DFT results

## Sc$_{3}$WFe$_{8}$ intermetallic (R3m)
r2SCAN results
B$_{0}$: 137 GPa

## XeF$_{3}$(10$\bar{1}$) grown on Ge$_{4}$As$_{2}$Te$_{7}$(0001)
r²SCAN+rVV10 results
interfacial work of separation: 1.00 J/m^2
shortest distance across the interface: 1.78 Å
interface dipole Δ: 0.676 eV

## Pmmn Ag3Sn(001) on I4/mmm Ca4Sb2O(001)
r²SCAN+rVV10 results
remark: this method failed a lab check: work of separation
interfacial work of separation: 1.03 J/m^2

## CdS (cadmium sulfide) (R3m)
SG4 results
wavenumber of the lowest-lying optical phonon at the Brillouin zone centre (negative if imaginary): 36.72 cm^-1

## Hf$_{4}$Cr$_{2}$In$_{5}$ intermetallic (P2/m)
r2SCAN results
formation energy: -0.12 eV atom⁻¹

## C5H9DyN2O8 (C2221, No. 20)
r²SCAN and r²SCAN+rVV10 results
ion-clamped dielectric constant: 2.49
ε$_{0}$ − ε$_{∞}$: 3.46
n: 1.58
refractive index anisotropy (Δn): 0.074
reflectance in the transparent region below the gap: 0.050
electronic polarisability: 20.1 Å³ per formula unit

## C$_{2}$H$_{7}$N$_{11}$ (P$\bar{1}$)
r²SCAN+rVV10 results
V/N: 9.5 Å^3/atom
measured: volume = 10.09 Å³/atom (200 K, diffraction)

## Zr$_{5}$Pb$_{3}$ intermetallic (P6$_{3}$/mcm)
r2SCAN results
average partial charge on zirconium by Bader partitioning: 1.03 e
average partial charge on lead by Bader partitioning: -1.72 e

## Ac$_{4}$B$_{4}$Br$_{5}$ (C2/m)
r²SCAN+rVV10 results
density of states at the Fermi level: 0.036 per eV per atom

## Mo$_{3}$P on a Ge(110) substrate
r²SCAN with HSE06 band edges results
remark: this method failed its lab check
electron injection barrier: 0.67 eV
hole injection barrier: -0.01 eV

## monoclinic WO$_{2}$
r²SCAN+U results
remark: One compound that might be among its lowest competing phases, W8O21 (from the Materials Project, space group Pbam, with 116 atoms in its primitive cell), went uncalculated, so the energy above the hull may be too low
convex hull distance ΔE$_{hull}$: 10 meV atom⁻¹

## Co9Si4B2 (I-42m), (100) surface, ending in 2 Co over 2 Si
r2SCAN results
WF: 4.84 eV

## C$_{17}$H$_{17}$BrClNO$_{3}$ (P$\bar{1}$)
r²SCAN+rVV10 results
EFG V$_{zz}$ (N): -10.2 ×10²¹ V/m²
asymmetry parameter of the electric field gradient at N: 0.24
magnitude of the N quadrupole coupling constant: 5.02 MHz
highest NQR transition frequency for N: 4.07 MHz
EFG V$_{zz}$ (Br): 73.8 ×10²¹ V/m²
asymmetry parameter of the electric field gradient at Br: 0.08

## thiourea phase I (CH$_{4}$N$_{2}$S)
PBE0 results
calculated band gap: 5.34 eV

## olivine-type Na$_{2}$ZnCl$_{4}$, (110)-oriented surface, terminated by 2 Cl, with ZnCl beneath
r2SCAN results
height of occupied surface states above the valence-band maximum (VBM): 0.78 eV
scalar surface stress ½ Tr f (positive if tensile): -0.1 N/m

## MnFeF$_{5}$ (manganese iron fluoride) (C2/c), (110)-oriented surface
r²SCAN+U results
remark: perhaps lowered by a distortion
surface formation energy: 0.52 J/m^2

## Nb$_{2}$VCo$_{9}$ intermetallic (P4/mmm)
r2SCAN results
net spin moment: 0.45 μB/atom

## ZnInAsTe (R3m), antisite indium on the zinc sublattice (InZn)
HSE06 results
donor level (+/0) above E$_{v}$: 1.01 eV
donor ionization energy (+/0): 0.00 eV

## Eu(HF)(BF$_{4}$)$_{2}$F (P2$_{1}$/m)
r²SCAN shifted to the HSE06 gap results
refractive index n (λ → ∞): 1.39
ion-clamped dielectric constant: 1.92
real part of the complex refractive index at 589 nm: 1.39
optical birefringence (λ → ∞): 0.016
refractive-index anisotropy at 589 nm: 0.019
reciprocal dispersive power: 89

## BaLa$_{2}$Sc$_{2}$O$_{7}$ (barium lanthanum scandium oxide) (P4$_{2}$/mnm), zirconium incorporated on the lanthanum sublattice (ZrLa)
r²SCAN with HSE06 band edges results
unpaired-electron count n$_{unp}$ at a net charge of +1: 0.00
unpaired-electron count n$_{unp}$ at a net charge of 0: 1
unpaired-electron count n$_{unp}$ at a net charge of -1: 0.00

## L12 TiCo$_{3}$ (Pm$\bar{3}$m), -2.4% biaxial strain in the (110) plane
BLYP+SOC results
net spin moment: 0.07 μB/atom

## LiEuPSe$_{4}$ (Ama2)
PBE0 results
remark: in its own antiferromagnetic order
net spin moment: 0.00 μB/atom

## Zr$_{4}$VFe$_{5}$ intermetallic (P4/mmm)
r2SCAN results
Zr 4d PDOS at E$_{F}$ (states/eV/Zr atom): 0.37
V 3d PDOS at E$_{F}$ (states/eV/V atom): 0.38
Fe 3d PDOS at E$_{F}$ (states/eV/Fe atom): 0.57

## TbPtIn intermetallic (P$\bar{6}$2m)
r2SCAN results
mass per unit volume: 11.96 g/cm3
ΔE vs. competing phases: -69 meV atom⁻¹
N(E$_{F}$): 0.82 per eV per atom

## ZrTiCr4 (P-3m1)
PBEsol+DMFT at 600 K with a fixed double counting results
magnetic-ion share of the DMFT DOS at the gap edge where that share is smaller (0 if gapless or if a wide band sets the gap): 0.00 %

## HfRhPt intermetallic (Imm2)
PBEsol results
formation energy: -0.77 eV atom⁻¹

## PtF$_{4}$ (platinum fluoride) (Fdd2)
r2SCAN results
convex hull distance ΔE$_{hull}$: 0.0 meV atom⁻¹
cohesive energy E$_{c}$: 3.28 eV atom⁻¹
mass per unit volume: 7.06 g/cm3
ΔE$_{f}$ with SOC: -1.469 eV atom⁻¹
measured: density = 7.08 g/cm³, formation enthalpy = -681.2 kJ/mol (at 298 K, by solution calorimetry)

## ZrTiBSe (R3m)
PBEsol results
wavenumber of the lowest-lying optical phonon at the Brillouin zone centre (negative if imaginary): 178.3 cm^-1
300 K lattice-scattering resistivity in the basal plane: 28.30 uOhm cm
phonon-limited resistivity along the c axis at room temperature: 75.10 uOhm cm
electron-phonon coupling parameter: 0.385
mean free path of electrons at room temperature: 4.565 nm

## CaCePt$_{4}$ intermetallic (F$\bar{4}$3m)
r2SCAN results
bandgap calculated with spin–orbit coupling (SOC): 0.00 eV

## Ba3CaRh2O9 (C2/c)
r2SCAN results
mean atoms-in-molecules (AIM) basin volume for Ba: 23.2 Å³
mean atoms-in-molecules (AIM) basin volume for Ca: 10.4 Å³
mean atoms-in-molecules (AIM) basin volume for Rh: 9.9 Å³
mean atoms-in-molecules (AIM) basin volume for O: 13.3 Å³

## LiB$_{6}$C (Amm2), neutral boron vacancy defect (VB), B-rich
r2SCAN results
defect formation enthalpy ΔH$_{f}$: 4.70 eV

## FeSn$_{2}$V$_{3}$(PO$_{4}$)$_{6}$ (P1), tin-119 Mössbauer spectra
r2SCAN results
average isomer shift relative to CaSnO$_{3}$ or SnO$_{2}$: 3.84 mm/s